Computed values

When Na$_{4}$CuPu$_{3}$S$_{8}$ [R-3m] is calculated with DFT (r2SCAN), the avg. Bader vol. (Na) is 9.3 Å3, the avg. Bader vol. (Cu) is 13.2 Å3, the avg. Bader vol. (Pu) is 19.2 Å3 and the avg. Bader vol. (S) is 30.9 Å3.

We ran DFT (r2SCAN) on AgZr$_{6}$C$_{3}$S$_{6}$ [P-31m] and found that its enthalpy of formation is -1.3 eV/atom.

We ran r2SCAN+U on Li3MnO4 [Pmn21] and found that its distance to the convex hull is 60 meV/atom and its crystallographic density D$_{x}$ is 2.81 g/cm³.

When Ca$_{3}$GeO$_{4}$Cl$_{2}$ [Pnma] (300 K) is calculated with DFT (r2SCAN), the upper cut-off frequency enclosing 50% of the integrated spectral thermal conductivity κ(ω) for 100 nm grains is 64 cm⁻¹ and the upper cut-off frequency enclosing 90% of the integrated spectral thermal conductivity κ(ω) for 100 nm grains is 285 cm⁻¹.

When a (110)-oriented surface of Ag$_{2}$MgSnS$_{4}$ [I-4] (outermost layer half a layer of AgMg, subsurface S, from the bulk band edges) is calculated with hybrid DFT (HSE06), the surface electron affinity χ is 5.1 eV.

When Cs$_{2}$Zn$_{3}$S$_{4}$ [Ibam] is calculated with hybrid DFT (HSE06), the theoretical E$_{gap}$ is 4.1 eV.

When KAgTeBr6 [P312] is calculated with r2SCAN shifted to the HSE06 gap with spin–orbit coupling, the long-wavelength index of refraction is 2.15, the electronic part of the relative permittivity (ε$_{el}$) is 4.63, the n(589 nm) is 2.34, the Δn(λ → ∞) is 0.064, the birefringence at a wavelength of 589 nm is 0.116 and the energy at which direct absorption first reaches 1 per micrometre is 2.65 eV.

We ran r2SCAN+rVV10 and r2SCAN on AgBi2SbS6 [R3] and found that its single-crystal elastic constant C11 is 87.5 GPa, its single-crystal elastic constant C12 is 65.0 GPa, its single-crystal elastic constant C13 is 30.4 GPa, its single-crystal elastic constant C33 is 42.9 GPa, its single-crystal elastic constant C44 is 14.3 GPa and its single-crystal elastic constant C14 is -0.4 GPa.

In experiments on Sr2ZnO2Cl2 (I4/mmm), the band gap is 3.66 eV (powder, 295 K, diffuse reflectance). When Sr2ZnO2Cl2 [I4/mmm] is calculated with hybrid DFT (HSE06), the theoretical E$_{gap}$ is 3.4 eV.

We ran DFT (r2SCAN) on Li2NiP2S6 [P312] and found that its ΔE to next VB (same spin) is 0.25 eV.

We ran r2SCAN with HSE06 band edges on In on Cd's site in CdGeAsP [Cc] (remark: further charges may be stable) and found that its (+/0) charge transition level above the VBM is 1.02 eV and its (+/0) charge transition level below the CBM is 0.01 eV.

When NaInRuH6 [P312] is calculated with DFT-PBEsol, the lowest optical-branch frequency at the BZ center (negative for an imaginary mode) is 100.9 cm⁻¹, the orientationally averaged electronic relative permittivity ε$_{r}$,∞ is 4.819, the orientationally averaged refractive index in the long-wavelength limit is 2.195 and the extraordinary minus ordinary refractive index is -0.622.